formula, space group, system, expt., functional, result
MgSe2, R-3m, -, -, r2SCAN+rVV10, density 4.12 g/cm³; cohesive energy 3.28 eV/atom
TiVN₂, "Fd-3m, #227", -, -, PBEsol, volume 8.8 Å³ per atom
Sc₂TiZn, "P4/mmm, #123", -, -, r²SCAN, reflectance (450 nm) 44 %; reflectance (550 nm) 49 %; reflectance (633 nm) 51 %; reflectance (650 nm) 51 %
Dy₇Co₄InGe₁₂, "P4/m, #83", -, "volume 18.66 Å³/atom (293 K, diffraction)", r²SCAN, volume 18.5 Å³ per atom
Hf₂N₂Se, "P6₃/mmc, #194", -, -, optB86b-vdW, volume 14.8 Å³ per atom
ordered Ca₄Mg₂.₅Zn₀.₅, "Cmmm, #65", at 2 GPa, -, PBEsol, volume 28.9 Å³ per atom
Ti₂NiZn, "P4mm, #99", -, -, r²SCAN, mean Bader basin volume (Ti) 13.1 Å³; mean Bader basin volume (Ni) 15.4 Å³; mean Bader basin volume (Zn) 15.4 Å³
BaPtAs, P213, "(100) surface, ending in As over Ba", -, r2SCAN+rVV10, work function 3.27 eV
silver zinc tin sulfide, "I-42m, #121", "H interstitial, in the growth that favours it most", -, r2SCAN with HSE06 band edges, formation energy with Fermi level in mid gap 1.07 eV
calcium pyrotantalate, "Fd-3m, #227", -, -, PBEsol, calculated smallest direct gap 2.417 eV
Sr₄Nb₅O₁₅, "C2/m, #12", -, -, r²SCAN, shear modulus 102 GPa; Young's modulus 261 GPa
Ca₂Ga₂O₅, "Ima2, #46", -, -, HSE06, energy of formation -2.46 eV per atom